Computed values

Li12Na3O16RbSi4 in I4/m was studied in DFT-r2SCAN, where its isochoric molar heat capacity at 50 K equals 68 J/(mol K), its isochoric molar heat capacity at 100 K equals 220 J/(mol K), its isochoric molar heat capacity at 200 K equals 472 J/(mol K), its isochoric molar heat capacity at 298 K equals 626 J/(mol K), its isochoric molar heat capacity at 600 K equals 806 J/(mol K) and its isochoric molar heat capacity at 1000 K equals 860 J/(mol K). Ga2S3 in I41md was studied in r²SCAN+rVV10, where its isochoric molar heat capacity at 50 K equals 30.5 J/(mol K), its isochoric molar heat capacity at 100 K equals 60.5 J/(mol K), its isochoric molar heat capacity at 200 K equals 96.5 J/(mol K), its isochoric molar heat capacity at 298 K equals 110.0 J/(mol K), its isochoric molar heat capacity at 600 K equals 121.0 J/(mol K) and its isochoric molar heat capacity at 1000 K equals 123.5 J/(mol K). When Ga2S3 (monoclinic ordered metal-deficient zinc blende, Cc) is measured, the heat capacity is 112.6 J/(mol K) (powder, 298 K, Tian-Calvet and relaxation calorimetry). Within DFT-r2SCAN, SrPd3O4 (strontium palladium oxide) in Pm-3n is found to have an isochoric molar heat capacity at 50 K of 24.8 J/(mol K), an isochoric molar heat capacity at 100 K of 70.4 J/(mol K), an isochoric molar heat capacity at 200 K of 131.2 J/(mol K), an isochoric molar heat capacity at 298 K of 160.8 J/(mol K), an isochoric molar heat capacity at 600 K of 188.0 J/(mol K) and an isochoric molar heat capacity at 1000 K of 195.2 J/(mol K). MnO6TeY in C2/c was studied in r²SCAN+U, where its isochoric molar heat capacity at 50 K equals 20.7 J/(mol K), its isochoric molar heat capacity at 100 K equals 62.1 J/(mol K), its isochoric molar heat capacity at 200 K equals 128.7 J/(mol K), its isochoric molar heat capacity at 298 K equals 166.5 J/(mol K), its isochoric molar heat capacity at 600 K equals 206.1 J/(mol K) and its isochoric molar heat capacity at 1000 K equals 217.8 J/(mol K).